At the r²SCAN+U+rVV10 level, CoMn5O12 (C2/m) shows an elastic constant C<sub>46</sub> of 5.3 GPa.

According to DD-RSH-CAM, an As monovacancy in BaMg<sub>5</sub>As<sub>4</sub> (P-3m1) (Wyckoff position 2d (1/3, 2/3, 0.39)) (remark: further charges may be stable) has a charge-state transition level (3+/2+) referenced to the VBM of 0.18 eV, a charge-state transition level (3+/2+) under the CBM of 1.30 eV, a charge-state transition level (2+/+) referenced to the VBM of 0.37 eV, a charge-state transition level (2+/+) under the CBM of 1.12 eV, a charge-state transition level (+/0) referenced to the VBM of 1.47 eV and a charge-state transition level (+/0) under the CBM of 0.02 eV.

According to r2SCAN meta-GGA, LiCuP<sub>2</sub>N<sub>4</sub> (I-4) has a theoretical density of 4.16 g cm⁻³, a formation energy ΔE<sub>cp</sub> relative to the most competing phases of 11 meV atom⁻¹ and an E<sub>coh</sub> per atom of 4.54 eV per atom.

According to HSE06 hybrid DFT, the (010) surface of Pb2CdS2Se (P1) (4.2 Å film) has a calculated bandgap of 2.33 eV.

According to r2SCAN meta-GGA, CrMn<sub>2</sub>AsN (I-42m) has a largest magnetic moment from the spin density integrated over an atomic sphere of 3.43 μB and a relative energy of the lowest-lying non-altermagnetic spin structure (lowest altermagnet taken as zero) of -6.7 meV per magnetic atom.

At the r²SCAN+D3(BJ)-ATM level, a sheet of Ca2HgBr6 (C2/m) (4 layers) shows an energy of cleavage of 0.16 J/m².

According to optB86b-vdW, LaAuPbO (P4/nmm) has a theoretical density of 8.68 g cm⁻³, a formation energy ΔE<sub>cp</sub> relative to the most competing phases of 170 meV atom⁻¹ and a density of states at the Fermi level of 0.32 per eV per atom.

At the HSE06 hybrid DFT level, LaFeN<sub>2</sub> (P3<sub>1</sub>21) shows a calculated smallest valence-to-conduction band separation at the same k-point of 2.73 eV.

According to r2SCAN meta-GGA, Na<sub>2</sub>LaO<sub>6</sub>I (R-3) (under biaxial strain of -1% in the (11-20) plane) has an average volume per atom of 13.7 Å3/atom.

According to r²SCAN+rVV10 shifted to the HSE06 gap, Rb<sub>3</sub>Dy<sub>3</sub>HfS<sub>8</sub> (R-3m) has a refractive index at 589 nm (E ⊥ c) of 2.36 and a n (E ∥ c, λ = 589 nm) of 2.19.

According to r2SCAN meta-GGA, BaAgO<sub>2</sub> (P4/mmm) has a plasma frequency of 4.26 eV, a Fermi velocity v<sub>F</sub> (rms) of 8.85 ×10⁵ m/s, an electrical resistivity times electron MFP of 24.0 ×10⁻¹⁶ Ω m², a smallest principal plasma frequency of 0.41 eV, a maximum Drude plasma frequency of 5.21 eV and a product of bulk resistivity and mean free path (ρ<sub>0λ</sub>) along the optimal axis of 16.0 ×10⁻¹⁶ Ω m².

At the r2SCAN meta-GGA level, Sc8CoPd2 (C2/m) shows an enthalpy of formation of -0.40 eV per atom.

According to HSE06 hybrid DFT, TbAuGe (P6<sub>3</sub>mc) (remark: 4f levels left out) has a calculated bandgap of 0.00 eV.

At the r²SCAN+rVV10 level, Ga(001) deposited on MgO(100), coincidence cell 2 (remark: this method failed a lab check: work of separation) shows an interfacial work of separation of 0.582 J/m².

At the r2SCAN meta-GGA level, ZnMnN (R3m) shows a largest magnetic moment from the spin density integrated over an atomic sphere of 2.48 μB.

According to r²SCAN+U shifted to the HSE06 gap, LiMgMoF6 (P-31c, no. 163) has a direct optical absorption onset E<sub>onset</sub> at 1 μm⁻¹ of 4.72 eV, a calculated onset energy in excess of the band gap E<sub>g</sub> of 0.09 eV, a direct optical absorption onset E<sub>onset</sub> at 10 μm⁻¹ of 7.56 eV, a direct absorption coefficient at 589 nm of 0.00 per μm and a maximum theoretical PV efficiency for a 0.5-micrometer-thick absorber (direct absorption only) of 0.0 %.

At the GGA-PBEsol level, TaMnCoAl (F-43m) shows a min. optical phonon freq. at Γ (imag. as negative) of 205.0 cm-1.

At the r2SCAN meta-GGA level, HfMnSi2 (Pbam) shows an enthalpy of formation of -0.61 eV per atom.

At the GGA-PBEsol level, Sn4SiGe5 (R3m) (at 1 GPa) shows a mean density of states in a window of roughly ±0.2 eV centred on E<sub>F</sub> of 0.118 states/eV per atom.

At the r2SCAN meta-GGA level, K<sub>3</sub>Pu(BO<sub>3</sub>)<sub>2</sub> (C2/m) shows an effective mass of electrons of 4.50 m₀.

At the HSE06 hybrid DFT level, rutile germania shows a calculated smallest valence-to-conduction band separation at the same k-point of 3.82 eV, a theoretical density of 6.25 g cm⁻³ and a formation energy ΔE<sub>cp</sub> relative to the most competing phases of -457 meV atom⁻¹. Experimentally, it has a band gap of 4.6 eV (rutile, single crystal, spectroscopic ellipsometry) and a density of 6.239 g/cm³ (tetragonal, 298 K).

At the r2SCAN meta-GGA level, LiH<sub>3</sub>As<sub>2</sub>O<sub>7</sub> (C2/m) shows a bulk modulus B of 43 GPa.

According to r2SCAN meta-GGA, YSc<sub>11</sub> (P6/mmm) has a theoretical density of 3.12 g cm⁻³.

According to r²SCAN+D3(BJ), TaWS3Te (P3m1) (remark: without LO-TO splitting) has a highest phonon wavenumber at q = 0 (without LO–TO splitting) of 399 cm-1.

According to r²SCAN+U+rVV10 shifted to the HSE06 gap, Mg<sub>2</sub>CoCl<sub>6</sub> (P-31m) has a direct optical absorption onset E<sub>onset</sub> at 1 μm⁻¹ of 4.62 eV, a calculated onset energy in excess of the band gap E<sub>g</sub> of 0.08 eV, a direct optical absorption onset E<sub>onset</sub> at 10 μm⁻¹ of 5.34 eV, a direct absorption coefficient at 589 nm of 0.00 per μm and a maximum theoretical PV efficiency for a 0.5-micrometer-thick absorber (direct absorption only) of 0.0 %.

At the r²SCAN+U level, Rb<sub>2</sub>Ni<sub>3</sub>PdF<sub>12</sub> (R-3m) shows a valence band effective density of states N<sub>v</sub> at 300 K of 1.3e+20 per cm³, an energy separation to the next valence band of the same spin of 0.29 eV and a splitting between the highest spin-up and highest spin-down valence states of 0.23 eV.

At the r²SCAN+rVV10 level, AgInTe2 (P-4m2) shows a ΔE(VB1–VB2) of 0.00 eV.

According to r2SCAN meta-GGA, BaSi<sub>6</sub>N<sub>8</sub> (Imm2) has an average ħω_LO of 63 meV.

According to r2SCAN meta-GGA, a (010) slab of MgMnFe (Amm2) has a WF of 3.65 eV.

At the r²SCANh level, AgGa<sub>24</sub>B<sub>7</sub>N<sub>32</sub> (P1) shows an average volume per atom of 10.4 Å3/atom.

At the r²SCAN + spin-orbit coupling level, CuTe2I (P21/c) shows a magnitude of the valence-band spin splitting of 0.00 meV, a VB spin-splitting coefficient α of 0.00 eV Å, a conduction-electron spin splitting of 0.00 meV and a coefficient α of the linear-in-k spin splitting in the conduction band of 0.00 eV Å.

According to r²SCAN shifted to the HSE06 gap, Bi<sub>2</sub>NbO<sub>5</sub>F (Pca2<sub>1</sub>) has a direct optical absorption onset E<sub>onset</sub> at 1 μm⁻¹ of 4.31 eV, a calculated onset energy in excess of the band gap E<sub>g</sub> of 0.67 eV, a direct optical absorption onset E<sub>onset</sub> at 10 μm⁻¹ of 4.69 eV, a direct absorption coefficient at 589 nm of 0.00 per μm and a maximum theoretical PV efficiency for a 0.5-micrometer-thick absorber (direct absorption only) of 0.1 %.